According to r²SCAN, double perovskite La₂MgIrO₆ has a mean Bader charge (La) of 2.15 e, a mean Bader charge (Mg) of 1.76 e, a mean Bader charge (Ir) of 1.70 e and a mean Bader charge (O) of -1.29 e. At the r²SCAN+rVV10 level, the (0 1 0) face of claudetite I (arsenic(III) oxide) shows a surface ionization energy of 6.16 eV. Experiment gives SiO2 (amorphous) a mean surface energy of 0.259 J/m² (296 K, heat of solution). According to r²SCAN, the (013) surface of SiO2 (space group Immm) (remark: may be polar) has a surface energy of 1.13 J/m2. At the r²SCAN level, YNiGa₃ (space group Pnma) shows an electrons per atom (filled shells, Y 4d) of 2.2, a band centre from the Fermi level (filled shells, Y 4d) of -2.35 eV, an electrons per atom (filled shells, Ni 3d) of 8.9, a band centre from the Fermi level (filled shells, Ni 3d) of -2.23 eV, an electrons per atom (filled shells, Ga 4s) of 1.1 and a band centre from the Fermi level (filled shells, Ga 4s) of -6.58 eV. At the r²SCAN with HSE06 band edges level, O-site F in beta-magnesium molybdate (8j site at (0.14, 0.36, 0.61)) (remark: further charges may be stable) shows a zero phonon line (hole capture at charge 0) of 3.51 eV, a relaxation energy (hole capture at charge 0) of 1.00 eV, a mean phonon energy (hole capture at charge 0) of 82 meV, a lower bound on the Huang Rhys factor (hole capture at charge 0) of 12.2, a classical barrier to nonradiative capture (hole capture at charge 0) of 1.59 eV and an emission peak if radiative (hole capture at charge 0) of 2.52 eV. According to r²SCAN, the 193Ir Mössbauer resonance in CoRhIr₆ (space group P4/mmm) has a mean isomer shift against Ir metal of 0.32 mm/s. At the r²SCAN level, ZrIr(0 2 1) surface (space group Cmcm) (ZrIr termination above Zr) shows a work function of 3.65 eV. According to r²SCAN+rVV10, Tl₂SiTe₃ (space group P1̄) has a mean Bader charge (Tl) of 0.48 e, a mean Bader charge (Si) of 0.90 e and a mean Bader charge (Te) of -0.62 e. According to r²SCAN, beta-NaFeO2-type magnesium tin nitride has a shear modulus of 67 GPa and a Young's modulus of 171 GPa. At the r²SCAN level, ditantalum silicide (space group I4/mcm) (spin polarization neglected) shows a volume of 16.0 Å³/atom. According to r²SCAN+SOC, YFe₂GeSi (space group I4mm) ((001) in-plane biaxial strain of +0.75%) (remark: doubtful: the cells may be in different spin or electronic states, so their differences needn't come from the stated change) has a magnetic moment of 0.31 μB/atom. According to r²SCAN, YBiO₄ (space group P2₁/c) has a mean Bader charge (Y) of 2.29 e, a mean Bader charge (Bi) of 2.63 e and a mean Bader charge (O) of -1.23 e. At the r²SCAN+rVV10 level, Fm-3m GeTe(100) on I4mm Pb2ZrTiO6(110) [perovskite (100)] shows a work of separation of 0.84 J/m², a shortest distance across of 1.98 Å and an interface dipole of 1.07 eV. In experiments on PtI2 (P21/c), the density is 7.65 g/cm³. In experiments on PtI2 (phase not stated), the cohesive energy is 2.87 eV per atom (heats of formation) and the formation enthalpy is -16.7 kJ/mol (298 K). At the r²SCAN+rVV10 level, β-platinum(II) iodide (space group P2₁/c) shows an energy above hull of 16 meV/atom, a cohesive energy of 3.18 eV/atom, a density of 7.68 g/cm³ and a formation energy with spin-orbit coupling of -0.123 eV/atom. In experiments on PbCu2O2 (C2/c), the band gap is 1.7 eV (powder, optical measurement). At the r²SCAN with independent particles and HSE06's gap, where absorption reaches 1 per μm level, PbCu₂O₂ (space group C2/c) (with r2SCAN cell and atomic positions) (remark: by direct transitions alone, 0.81 eV above the indirect gap) shows a calculated optical gap of 2.40 eV. At the HSE06 level, HgGa₄As₄Se (space group R3m) (uniaxially strained by +2.4% along [11̄00]) shows a volume of 24.3 Å³/atom. According to r²SCAN + spin-orbit coupling, Sc₃Co₈Zn (space group R3m) has a magnetic anisotropy constant of 0.41 MJ/m³, a magnetic anisotropy energy of 0.051 meV per magnetic atom, a magnetic anisotropy field of 1.4 T, a magnetic hardness parameter of 0.95, a bound on the energy product of 114 kJ/m³ and a spin magnetisation of 0.76 T. According to r²SCAN, Y₃Mg (space group Immm) has a unscreened plasma energy of free electrons of 2.67 eV, a least unscreened plasma energy over polarisations of 2.34 eV, a lowest plasmon of 11.73 eV, a plasmonic quality −ε1/ε2 at 633 nm of 0.06, a sunlight absorbed by an opaque piece of 43 % and a daylight through a 10 nm film of 24 %. At the r²SCAN level, Hf₂ON₂ (space group I4/mmm) shows a specific heat at 300 K of 0.234 J/(g K). According to r²SCAN, the (110) surface of CoNi8 (space group I4/mmm) (ending in 3 Ni over CoNi2) has a moment within spheres of topmost atoms (Ni) of 0.85 μB and a moment within spheres of topmost atoms (Co) of 2.08 μB. According to r²SCAN+rVV10, NaBa₃TaS₆ (space group R3̄c) has a field gradient Vzz (Na) of -0.80 ×10²¹ V/m², a field gradient's asymmetry (Na) of 0.00, a quadrupole coupling size (Na) of 2.01 MHz, a highest NQR line (Na) of 1.01 MHz, a field gradient Vzz (Ba) of -7.38 ×10²¹ V/m² and a field gradient's asymmetry (Ba) of 0.52. At the r²SCAN+rVV10 level, C₁₄H₂₀N₆NiS₄ (space group P1̄) shows an energy above hull of 240 meV/atom, a cohesive energy of 4.48 eV/atom and a density of 1.53 g/cm³. At the r²SCAN+U level, BiMnVO₅ (space group P1̄) shows a field gradient Vzz (Bi) of -72.2 ×10²¹ V/m², a field gradient's asymmetry (Bi) of 0.31, a quadrupole coupling size (Bi) of 737 MHz, a highest NQR line (Bi) of 122 MHz, a field gradient Vzz (Mn) of 2.25 ×10²¹ V/m² and a field gradient's asymmetry (Mn) of 0.22. According to M06-HF, ordered Sc₀.₂₅Al₀.₇₅N (space group Amm2) (chemically ordered, Amm2) has an onset of strong absorption (10 per μm) of 10.45 eV, a reflectance at 589 nm of 8.464 %, a refractive index at 589 nm of 1.821, an extinction coefficient at 589 nm of 0.000, a refractive index at 193 nm of 1.960 and an extinction coefficient at 193 nm of 0.000.